## tetragonal InPt6Ni (P4/mmm, no. 123), ε_biax = +2% in the (100) plane, all other strains zero
r²SCAN results
density of electronic states g(E) within roughly 0.2 eV on either side of the Fermi level: 1.306 states/eV per atom
E_strain: 18.08 meV atom⁻¹
average in-plane stress (tensile positive): 8.903 GPa

## orthorhombic Mn (Cmcm, no. 63)
r²SCAN results
average spin moment m_s per Mn site including the moments it induces: 3.85 Bohr magnetons

## hexagonal Re7B3 (P63mc, no. 186)
r²SCAN results
real part ε_1 of the complex permittivity for 633 nm light: 1.4
ε_2 at 633 nm: 31

## film of YP(100) on SiB3(010)
r2SCAN+rVV10 results
remark: this method failed a lab check: work of separation
work of separation per unit area: 1.51 J m-2

## rhombohedral ScYN2 (R-3m, no. 166)
r²SCAN results
centre of the most intense infrared absorption band: 236 cm^-1
infrared intensity I_IR of the strongest IR-active phonon: 5928 km/mol
total integrated IR intensity: 9204 km/mol
largest ω_LO among the polar modes: 598 cm^-1

## hexagonal Al12Pd7La2 (P-6, no. 174)
r²SCAN results
density: 6.19 g cm⁻³
energy relative to competing phases: 14 meV atom⁻¹
atomisation energy per atom: 4.61 eV per atom
total DOS at the Fermi energy: 0.25 per eV per atom

## monoclinic Ru2MoV8 (C2/m, no. 12)
r²SCAN results
ħω_p (intraband, unscreened): 4.87 eV
minimum Drude plasma frequency over polarization directions: 4.59 eV
energy of the lowest plasmon mode: 10.71 eV
fraction of incident sunlight absorbed by an opaque specimen: 35 %
visible transmittance T_vis at a film thickness of 10 nm: 13 %
width of the hyperbolic frequency range: 0.00 eV

## cubic YRbCs2F6 (Fm-3m, no. 225), electrons
r2SCAN with spin–orbit coupling results
(S²σ/τ)_max at T = 300 K: 2.9 ×10¹⁰ W/(m K² s)
(S²σ/τ)_max at T = 600 K: 8.0 ×10¹⁰ W/(m K² s)
(S²σ/τ)_max at T = 900 K: 14 ×10¹⁰ W/(m K² s)

## monoclinic Gd2O3 (C2/m)
r²SCAN results
K_0: 146 GPa
measured: bulk modulus 114 GPa (powder, sonic resonance)

## cubic Zn3AgTl4F12 (Im-3m, no. 229)
r²SCAN results
DOS effective mass m_d* of the conduction band: 9.6 mₑ
N_c at 300 K: 7.4e+20 cm^-3
energy separation to the next conduction band of the same spin: 3.57 eV
hole effective mass: 1.5 mₑ
density-of-states mass m_d* for holes: 1.4 mₑ
N_v at 300 K: 4.3e+19 cm^-3

## monolayer Sb2Te3 on Cu(110)
r2SCAN+rVV10 results
remark: the sheet didn't stay whole
energy per unit area to separate the interface into unrelaxed slabs: 1.31 J m-2
sheet-to-surface distance: 2.10 angstrom
contact work function: 4.46 eV
vacuum level (VL) shift due to the added sheet: -0.175 eV

## wurtsalt ZrZnN2, N-site Ge (6-fold site), 1-in-18 replacement
GW (G0W0@HSE06) results
remark: doubtful
theoretical largest spacing between adjacent energy levels near the Fermi level: 0.963 eV

## a-In40O60, O-site S, site-averaged
HSE06 results
remark: this method missed its lab check; a learned potential made the glass; often inside a band
+1 → +2 charge transition level above the valence band top, atoms fixed in the relaxed structure of charge state +1: -0.16 eV
E_c − E_vert(+1→+2): 2.28 eV
+1 → 0 charge transition level above the valence band top, atoms fixed in the relaxed structure of charge state +1: 2.37 eV
E_c − E_vert(+1→0): -0.25 eV

## hexagonal Y3Se4O12F (P63, no. 173)
r²SCAN results
remark: without LO-TO splitting
top zone-centre optical mode: 888 cm^-1

## CuScSnS4 (Imma)
r²SCAN results
remark: without LO-TO splitting
top zone-centre optical mode: 367 cm^-1

## monoclinic AuPt2RhBa8 (P2/m, no. 10)
r²SCAN results
E_form: -0.57 eV per atom

## hexagonal Mn3Zr3Ge2Si (P-62m, no. 189)
r²SCAN results
ρλ along the worst axis: 55.0 ×10⁻¹⁶ Ω m²
spin polarization of the current: 20 %

## orthorhombic TlBr, electrons
HSE06 with spin–orbit coupling results
Seebeck coefficient S at T = 600 K and doping concentration 1e+18 cm⁻³: -546 μV/K
Seebeck coefficient S at T = 600 K and doping concentration 1e+19 cm⁻³: -349 μV/K
Seebeck coefficient S at T = 600 K and doping concentration 1e+20 cm⁻³: -167 μV/K
Seebeck coefficient S at T = 600 K and doping concentration 1e+21 cm⁻³: -50 μV/K

## orthorhombic FeB4
r²SCAN results
remark: the magnetic order is undecided
site magnetic moment (max.): 0.13 Bohr magnetons
saturation magnetisation μ_0M_s: 0.06 T
absolute spin polarisation at the Fermi level: 57.9 %
energy of the lowest non-ferromagnetic order relative to the ferromagnetic state: 2 meV per magnetic atom

## M'-type TaGdO4
r²SCAN results
remark: without LO-TO splitting
top zone-centre optical mode: 808 cm^-1

## rhombohedral Ga7InAu3 (R-3c, no. 167)
r²SCAN results
volume per atom: 18.8 Å³/atom

## Cd2UO5 (C2/c), electrons
r2SCAN with spin–orbit coupling results
remark: The electrons are so heavy that they may hop rather than move in bands, which the calculation assumes
Seebeck coefficient S at T = 900 K and doping concentration 1e+18 cm⁻³: -817 μV/K
Seebeck coefficient S at T = 900 K and doping concentration 1e+19 cm⁻³: -628 μV/K
Seebeck coefficient S at T = 900 K and doping concentration 1e+20 cm⁻³: -429 μV/K
Seebeck coefficient S at T = 900 K and doping concentration 1e+21 cm⁻³: -226 μV/K

## AlB2-type NbB2 (P6/mmm), at 600 K
r²SCAN results
median mean free path of heat-carrying phonons: 48 nm
median group velocity v_g of the heat carriers: 4.0 km s⁻¹
median relaxation time of heat-carrying phonons: 12 ps

## rhombohedral CH6BF4N3 (R3m, no. 160), under 2 GPa
GAM results
harmonic mean of the directional hole effective masses: 3.314 mₑ